DFT (r2SCAN) gives Sn-119 Moessbauer spectrometry of Ba4CrSn3O12 in Im-3m, cubic an isomeric shift of Sn referred to CaSnO3 or SnO2 of 0.05 mm/s, a Mössbauer quadrupole splitting of tin of -0.31 mm/s, a V_zz at the Sn nucleus of 3.74 ×10²¹ V/m² and an EFG asymmetry parameter η at the Sn site of 0.04. DFT (LDA) predicts that HfVB4 in Pmma, orthorhombic (m/n superlattice, m = 2, n = 2) has a N(E) within ~0.4 eV of E_F of 0.351 states/eV per atom. DFT (r2SCAN) predicts that Ba2HfO2S2 in I4/mmm, tetragonal (at a temperature of 300 K) has a wavenumber below which vibrational modes carry 50% of the heat current of 78 cm⁻¹ and a wavenumber below which vibrational modes carry 90% of the heat current of 271 cm⁻¹. r2SCAN+rVV10 gives RnF4 in P21/c, monoclinic a Rn–F nearest-neighbor distance of 2.04 Å. optB88-vdW gives Ca2Ag3Sn in R-3m a N(E) within ~0.2 eV of E_F of 0.502 states/eV per atom. r2SCAN+rVV10 gives C10H12MnN2O8S2 in P21/c, monoclinic a V_zz at the N nucleus of -7.61 ×10²¹ V/m², an EFG asymmetry parameter η at the N site of 0.21, a magnitude of e²qQ/h at the N site of 3.76 MHz, a position of the highest-frequency peak in the nitrogen NQR spectrum of 3.02 MHz, a V_zz at the Mn nucleus of 2.69 ×10²¹ V/m² and an EFG asymmetry parameter η at the Mn site of 0.67. DFT-PBEsol predicts that LiAlSe2 in I-42d (-2.4% uniaxial strain along [100], other dimensions held) has a calculated minimum direct energy gap of 2.858 eV. In experiments on unstrained LiAlSe2 (Pna21), the band gap is 3.6 eV (powder, optical band gap). DFT (r2SCAN) gives Li6AuSn in R-3m, rhombohedral an unscreened Drude plasma energy of 4.35 eV, a smallest principal Drude plasma energy ħω_p of 2.96 eV, a lowest plasmon energy ħω_pl of 10.31 eV, a −ε′/ε″ (633 nm) of 0.61, a solar absorptance at zero transmittance of 39 % and a visible light transmittance of a 10 nm film of 37 %. r2SCAN+rVV10 gives Ba2PH in P21/c an incompressibility of 33 GPa. DFT (r2SCAN) predicts that ScBiS in P4/nmm, tetragonal has a density of 6.683 g/cm3, a mean nearest-neighbor separation of 2.643 Å, a cell parameter a of 4.148 Å, a lattice constant c of 8.260 Å and a ⟨d_NN⟩ (Bi site, 4-fold coordination) of 2.933 Å. DFT (LDA) gives Pb3S2Se in P-3m1, trigonal a ΔE_f of -0.59 eV/atom. DFT (r2SCAN) gives ScTi2PtN in I4/mcm, tetragonal an average Sc Bader charge of 1.67 e, an average Ti Bader charge of 1.46 e, an average Pt Bader charge of -2.66 e and an average N Bader charge of -1.93 e.